Computed values

When the (011) surface plane of Bi3Co [P2_1/c] is calculated with r²SCAN+rVV10, the work function φ is 3.97 eV. As measured, Pt3Ti (Pm-3m) has a work function of 5.02 eV (single crystal, (111) face, ultraviolet photoelectron spectroscopy). We ran optB88-vdW on the (0001) surface plane of Ni3Ti-type Pt3Ti (11.2 Å thick film) and found that its work function φ is 5.52 eV. When the (11-20) surface plane of FeZr6Te2 [P-62m] (Zr termination above 2 Zr and FeTe2) is calculated with r²SCAN, the work function φ is 3.40 eV. We ran HSE06 on the (001) surface of CrAl [P4/nmm] (11.6 Å film) and found that its work function φ is 3.25 eV. Experimentally, CrB2 (P6/mmm) has a work function of 3.36 eV (thermionic constant term, thermionic emission). We ran r²SCAN on the (10-10) surface plane of chromium diboride (CrB2) [P6_3/mmc] (B (out of Cr2B3) termination above a half layer of B, Cr2B2 (out of Cr2B3) and Cr2B3) and found that its work function φ is 5.07 eV. When the (10-13) surface plane of AlGaY [P6_3/mmc] is calculated with PBEsol, the work function φ is 3.80 eV. When the (11-20) surface of Fe7Co [R-3m] (ending in Fe7Co over Fe7Co) is calculated with r²SCAN, the work function φ is 4.90 eV. We ran r²SCAN on the (001) surface plane of InCo2Ho [Pmma] (In termination above Ho) and found that its work function φ is 4.08 eV. We ran r²SCAN on the (101) surface plane of PrAsSe [P4/nmm] (Se termination above As) and found that its work function φ is 5.27 eV. When the (11-20) surface of Mo2AlC [R3m] (4.5 Å film) is calculated with r²SCAN, the work function φ is 3.93 eV. When the (10-11) surface plane of GaNb4C3 [P6_3/mmc] (Nb termination above C (out of NbC), Ga (out of NbGa), Nb (out of NbGa), Nb, Nb, C, C, NbC, NbGa, C, Nb (out of NbGa) and Nb) is calculated with r²SCAN, the work function φ is 3.44 eV. When the (130) surface plane of AlYGe [Cmcm] is calculated with r²SCAN, the work function φ is 3.95 eV.